DFT results

## ordered K1.5Na0.5HfSe3 (No. 12)
r2SCAN+rVV10 results
conduction-band effective mass: 0.98 m_0

## rhombohedral yttrium oxide chloride
r2SCAN+U ΔSCF, scaled to measurement results
predicted lowest Ce³⁺ 4f → 5d excitation energy: 3.22 eV

## CmIrO4 (No. 14)
r2SCAN meta-GGA results
total magnetization: 5 μB per formula unit
magnetisation μ0M: 0.77 T
spin polarisation at the Fermi level: 93 %

## Ga4In3MgSr2 (No. 115)
r2SCAN meta-GGA results
electric field gradient (EFG) Vzz at strontium nuclei: 1.89 ×10²¹ V/m²
electric field gradient asymmetry η at the strontium nucleus: 0.84
magnitude of e²qQ/h at the Sr site: 14.0 MHz
highest Sr NQR frequency: 2.19 MHz
electric field gradient (EFG) Vzz at magnesium nuclei: -1.11 ×10²¹ V/m²
electric field gradient asymmetry η at the magnesium nucleus: 0.00

## CoSO4 (I-4)
r2SCAN+U results
mean atomic volume: 15.3 Å^3/atom
lab value: CoSO4 (Pnma): volume = 11.45 Å³/atom (diffraction)

## 1T-niobium disulphide, at a pressure of 1 GPa
DFT-LDA results
density of states within about 0.2 eV of the Fermi energy: 0.508 states/eV per atom
Fermi-surface average of vF: 5.184 10⁵ m/s

## InSr2Zn (No. 225)
r2SCAN meta-GGA results
volume-normalised absorption cross-section of a small spherical particle in water over 400–700 nm: 29 μm²/μm³
volume-normalised absorption cross-section of a small spherical particle in water over 700–1350 nm: 8.2 μm²/μm³

## thorium hexaboride (No. 221)
r2SCAN+SOC results
remark: The undoped crystal's own electrons and holes change the coefficient by 10 μV/K or more up to 10²¹ per cm³ at 300 K, up to 10²¹ at 600 K and up to 10²¹ at 900 K, and the second set's often at heavier doping and lower temperature too. Those values, of which some even have their sign reversed, hang on the overlap, and on giving electrons and holes the same relaxation time. r2SCAN can close a real gap
intrinsic S at 300 K: -1 uV/K
intrinsic S at 600 K: -2 uV/K
intrinsic S at 900 K: -3 uV/K

## Co2Si4Ti3 (No. 12)
r2SCAN meta-GGA results
distance between the nearest cobalt and silicon atoms: 2.20 angstrom
distance between the nearest titanium and silicon atoms: 2.58 angstrom

## MoNb6Sn (No. 200)
r2SCAN meta-GGA results
D(EF): 0.63 per eV per atom

## calcium fluorotitanate (No. 225), (100) facet, top layer F, then CaTiF4
r2SCAN meta-GGA results
outward shift δz of outer F atoms with respect to mid-slab: 0.02 angstrom

## Zn2PdAuO4 (P2/m), (20-1) surface
r2SCAN meta-GGA results
specific surface energy: 1.01 J/m^2

## orthorhombic BiVO4(010)/cubic Bi4Si3O12(100)
r2SCAN+rVV10 results
ideal work of separation (W_sep): 0.67 J/m^2
minimum interfacial distance: 1.99 angstrom
dipole-induced potential shift at the interface: 0.58 eV

## Bi2Ga2O7Rb2 (No. 164)
r2SCAN meta-GGA results
effective mass of electrons in the (001) plane: 0.68 m_0
conduction-band effective mass along c: 1.4 m_0

## AlBa2NdO5 (No. 4), evaluated at temperature T = 300 K
r2SCAN meta-GGA results
force from third-order IFCs as % of that from second-order IFCs at classical thermal displacements: 16
percentage of the inverse lifetime of heat-carrying phonons due to four-phonon collisions: 21
Wigner coherence term as a percentage of total κL: 48

## Mo2S3Te (P2/m)
r2SCAN+D3(BJ) results
mean atomic volume: 19.7 Å^3/atom

## Cl12K4Mn3Sn (No. 229)
r2SCAN+U+rVV10 results
energy above the ground-state hull: 63 meV/atom
calculated density: 2.67 g cm⁻³
formation energy E_f calculated with spin–orbit coupling (SOC): -1.776 eV per atom

## Ag2CuSe4Si (No. 82)
r2SCAN meta-GGA results
mean atomic volume: 23.4 Å^3/atom

## orthorhombic PtGeSe(010) deposited on hexagonal SrCuAs(10-10)
r2SCAN+rVV10 with HSE06 band edges results
valence-band edge of PtGeSe above that of SrCuAs: -0.91 eV
conduction-band edge of PtGeSe above that of SrCuAs: -0.54 eV

## W5Mo3 (P4/mmm), (110) surface, 4.4 Å film
r2SCAN+SOC results
remark: doubtful: it includes the strain energy of another functional's geometry
specific surface energy: 3.20 J/m^2

## HP1-SiS2 (P21/c), -3.6% uniaxial strain along [001]
HSE06+BSE results
lowest direct exciton binding energy: 0.711 eV
refractive index at 589 nm including excitonic effects: 2.337

## Ge3PdSr (No. 107)
r2SCAN meta-GGA results
real part of the dielectric constant at a wavelength of 633 nm: -0.74
optical dielectric constant (imaginary part, 633 nm): 13

## C2Na5Ni2O14P2 (No. 6)
r2SCAN+U results
total magnetic moment per atom: 0.00 μB/atom

## Au2F8Sr (No. 82)
r2SCAN meta-GGA results
cv at 298 K: 0.365 kJ/(kg K)

## CrRh9Sc2 (No. 123)
r2SCAN meta-GGA results
largest on-site spin moment (sphere-integrated): 2.69 μB

## In3MgPd2 (No. 63)
r2SCAN meta-GGA results
remark: metallic, and in good metals electrons carry most of the heat
Pugh's ductility index (B/G): 1.82
P-wave velocity VP: 4.02 km/s
transverse acoustic velocity: 2.26 km/s
mean acoustic wave velocity: 2.52 km/s
ΘD: 273 K
glass limit of κ_lat: 0.63 W m⁻¹ K⁻¹

## β-strontium imide
r2SCAN+SOC results
energy separation of the spin-split valence bands: 0.00 meV
spin-splitting parameter α of the valence band: 0.00 eV Å
conduction-band spin splitting: 0.00 meV
spin-splitting parameter α of the conduction band: 0.00 eV Å

## Ga2Tb (No. 191)
r2SCAN meta-GGA results
elastic tensor component C11: 199 GPa
elastic tensor component C12: 59.6 GPa
elastic tensor component C13: 33.2 GPa
elastic tensor component C33: 126 GPa
elastic tensor component C44: 60.8 GPa

## Au2BaMgSn (No. 119)
HISS results
lowest Γ-point phonon frequency excluding acoustic modes (imaginary reported as negative): 57.22 cm-1

## La4ON2 (R-3m)
r2SCAN+rVV10 results
La 5d PDOS at EF (states/eV/La atom): 0.45
La 4f PDOS at EF (states/eV/La atom): 0.061
O 2p PDOS at EF (states/eV/O atom): 0.023
N 2p PDOS at EF (states/eV/N atom): 0.075

## silver tetrachloroaurate (No. 15), (112) facet, top layer Cl, then Cl
r2SCAN+rVV10 results
mean in-plane tensile surface stress: 0.3 N/m

## ferroelectric orthorhombic hafnium dioxide, N_O-Si_Hf pair
PBE0 results
complex binding energy (N_O••• + Si_Hf× ⇌ (N_O-Si_Hf)•••, energy cost of separating the pair): 2.35 eV
complex binding energy (N_O• + Si_Hf× ⇌ (N_O-Si_Hf)•, energy cost of separating the pair): 1.33 eV
complex binding energy (N_O′ + Si_Hf× ⇌ (N_O-Si_Hf)′, energy cost of separating the pair): 0.38 eV